formula & space group & system & method & result & experiment \\
\hline
Cs2CoBr4 & Pnma & - & r²SCAN+U+rVV10 & largest atomic magnetic moment 2.58 Bohr magnetons; saturation magnetization 0.00 T; energy gain of the FM state over the most stable alternative spin configuration -1 meV per magnetic atom & - \\
K$_{2}$Ir$_{4}$BP$_{3}$ & P4mm, No. 99 & - & r2SCAN & ρ 8.06 g/cm3; signed distance to the hull of all other phases (positive above) 24 meV/atom; atomisation energy per atom 5.26 eV atom⁻¹; D(E$_{F}$) 0.33 per eV per atom & - \\
Th$_{2}$O$_{2}$NH & P$\bar{4}$m2, No. 115 & - & r2SCAN & shear modulus of elasticity 86 GPa; elastic modulus (E) 221 GPa & - \\
CaPtGe & I4$_{1}$md, No. 109 & - & PBEsol & ρ 7.89 g/cm3; D(E$_{F}$) 0.49 per eV per atom & - \\
HfBeB & P6$_{3}$/mmc, No. 194 & - & PBEsol with the coupling to phonons & Sommerfeld coefficient 3.37 mJ/(mol K²) & - \\
BaRhO$_{3}$ (barium rhodate) & Pm$\bar{3}$m, No. 221 & - & r2SCAN & volume per atom 13.0 A^3/atom & BaRhO3 (P63/mmc): volume = 13.78 Å³/atom (diffraction) \\
InGaTe2 & - & sheet, two layers, parallel, Te over Te & PBE+D3(BJ) & interlayer binding energy of the bilayer 0.183 J m⁻² & - \\
β-zinc oxalate & - & - & r²SCAN+rVV10 & ρ 3.62 g/cm3; signed distance to the hull of all other phases (positive above) 85 meV/atom; atomisation energy per atom 5.44 eV atom⁻¹ & - \\